PbS (NaCl type, Fm-3m, Z = 4, 298 K) by measurement -> unit-cell volume 207.5 Å³
Yb2O3 (Ia-3, Z = 16) by measurement -> unit-cell volume 1135 Å³
ZnP4H16N2O16 (P-1, 39 atoms per cell, 301 K, diffraction) by measurement -> unit-cell volume 374.8 Å³
V (Im-3m, 2 atoms per cell, 298 K) by measurement -> unit-cell volume 27.74 Å³